First-principles data

Calculations on Li16Ta2ON8 (space group R-3) with r2SCAN yield a ratio of bulk modulus to shear modulus of 1.29, a longitudinal speed of sound of 6.79 km/s, a S-wave velocity VS of 4.19 km/s, a mean acoustic wave velocity of 4.63 km/s, a Debye characteristic temperature of 649 K and a κph,min of 1.9 W m⁻¹ K⁻¹.

With r2SCAN, we obtain for La3IrIn3Ge2 (space group P-62m) (remark: metallic, and in good metals electrons carry most of the heat) a ratio of bulk modulus to shear modulus of 1.60, a longitudinal speed of sound of 4.19 km/s, a S-wave velocity VS of 2.45 km/s, a mean acoustic wave velocity of 2.71 km/s, a Debye characteristic temperature of 278 K and a κph,min of 0.60 W m⁻¹ K⁻¹.

Calculations on CoGeRuO6 (space group P-31c) with r²SCAN+U (remark: metallic, and in good metals electrons carry most of the heat) yield a ratio of bulk modulus to shear modulus of 1.97, a longitudinal speed of sound of 6.69 km/s, a S-wave velocity VS of 3.68 km/s, a mean acoustic wave velocity of 4.10 km/s, a Debye characteristic temperature of 563 K and a κph,min of 1.7 W m⁻¹ K⁻¹.

With r2SCAN, we obtain for Mg4AgIn2 (space group Cmmm) (remark: metallic, and in good metals electrons carry most of the heat) a ratio of bulk modulus to shear modulus of 1.92, a longitudinal speed of sound of 4.15 km/s, a S-wave velocity VS of 2.30 km/s, a mean acoustic wave velocity of 2.57 km/s, a Debye characteristic temperature of 270 K and a κph,min of 0.61 W m⁻¹ K⁻¹.

With r2SCAN, we obtain for Ca2RhPt3Ge4 (space group P-4m2) (remark: metallic, and in good metals electrons carry most of the heat) a ratio of bulk modulus to shear modulus of 2.85, a longitudinal speed of sound of 4.39 km/s, a S-wave velocity VS of 2.15 km/s, a mean acoustic wave velocity of 2.41 km/s, a Debye characteristic temperature of 272 K and a κph,min of 0.69 W m⁻¹ K⁻¹.

With r2SCAN, we obtain for VMnP (space group P-62m) (remark: metallic, and in good metals electrons carry most of the heat) a ratio of bulk modulus to shear modulus of 1.43, a longitudinal speed of sound of 7.07 km/s, a S-wave velocity VS of 4.25 km/s, a mean acoustic wave velocity of 4.70 km/s, a Debye characteristic temperature of 610 K and a κph,min of 1.6 W m⁻¹ K⁻¹.

Calculations on Sr3In2As4 (space group Pnnm) with r²SCAN+rVV10 yield a ratio of bulk modulus to shear modulus of 1.56, a longitudinal speed of sound of 4.04 km/s, a S-wave velocity VS of 2.37 km/s, a mean acoustic wave velocity of 2.63 km/s, a Debye characteristic temperature of 256 K and a κph,min of 0.52 W m⁻¹ K⁻¹.

Calculations on Mn5Si2 (space group P4_12_12) with r2SCAN (remark: metallic, and in good metals electrons carry most of the heat) yield a ratio of bulk modulus to shear modulus of 1.21, a longitudinal speed of sound of 5.65 km/s, a S-wave velocity VS of 3.54 km/s, a mean acoustic wave velocity of 3.90 km/s, a Debye characteristic temperature of 497 K and a κph,min of 1.3 W m⁻¹ K⁻¹.

With r²SCAN+rVV10, we obtain for La2PdPtSb2 (space group P3m1) (remark: metallic, and in good metals electrons carry most of the heat) a ratio of bulk modulus to shear modulus of 2.50, a longitudinal speed of sound of 3.93 km/s, a S-wave velocity VS of 2.01 km/s, a mean acoustic wave velocity of 2.25 km/s, a Debye characteristic temperature of 229 K and a κph,min of 0.52 W m⁻¹ K⁻¹.

With r2SCAN, we obtain for cubic Rb2TiF6 (space group Fm-3m) a ratio of bulk modulus to shear modulus of 2.42, a longitudinal speed of sound of 2.93 km/s, a S-wave velocity VS of 1.51 km/s, a mean acoustic wave velocity of 1.69 km/s, a Debye characteristic temperature of 194 K and a κph,min of 0.49 W m⁻¹ K⁻¹.

With r2SCAN, we obtain for Zr3Cu2Al7 (space group R-3m) (remark: metallic, and in good metals electrons carry most of the heat) a ratio of bulk modulus to shear modulus of 1.38, a longitudinal speed of sound of 7.03 km/s, a S-wave velocity VS of 4.27 km/s, a mean acoustic wave velocity of 4.72 km/s, a Debye characteristic temperature of 553 K and a κph,min of 1.3 W m⁻¹ K⁻¹.

Calculations on MnFe3O5 (space group Cmcm) with r²SCAN+U yield a ratio of bulk modulus to shear modulus of 2.86, a longitudinal speed of sound of 7.02 km/s, a S-wave velocity VS of 3.43 km/s, a mean acoustic wave velocity of 3.85 km/s, a Debye characteristic temperature of 528 K and a κph,min of 1.6 W m⁻¹ K⁻¹.

With r2SCAN, we obtain for NaInO2 (space group R-3m) a ratio of bulk modulus to shear modulus of 1.65, a longitudinal speed of sound of 5.77 km/s, a S-wave velocity VS of 3.34 km/s, a mean acoustic wave velocity of 3.71 km/s, a Debye characteristic temperature of 478 K and a κph,min of 1.3 W m⁻¹ K⁻¹.

Calculations on BaMgPdZn2 (space group Imm2) with r2SCAN (remark: metallic, and in good metals electrons carry most of the heat) yield a ratio of bulk modulus to shear modulus of 2.75, a longitudinal speed of sound of 3.50 km/s, a S-wave velocity VS of 1.73 km/s, a mean acoustic wave velocity of 1.94 km/s, a Debye characteristic temperature of 204 K and a κph,min of 0.48 W m⁻¹ K⁻¹.

Calculations on GdScO3 (space group Imma) with r2SCAN yield a ratio of bulk modulus to shear modulus of 2.15, a longitudinal speed of sound of 6.42 km/s, a S-wave velocity VS of 3.44 km/s, a mean acoustic wave velocity of 3.84 km/s, a Debye characteristic temperature of 490 K and a κph,min of 1.4 W m⁻¹ K⁻¹. In the lab, GdScO3 (Pnma) shows a longitudinal speed of sound of 6.57 km/s (averaged as for a polycrystal, from the elastic constants) and a transverse speed of sound of 3.554 km/s.

Calculations on Bi2ScGaO6 (space group P21/c) with r2SCAN yield a ratio of bulk modulus to shear modulus of 2.37, a longitudinal speed of sound of 5.70 km/s, a S-wave velocity VS of 2.96 km/s, a mean acoustic wave velocity of 3.32 km/s, a Debye characteristic temperature of 427 K and a κph,min of 1.2 W m⁻¹ K⁻¹.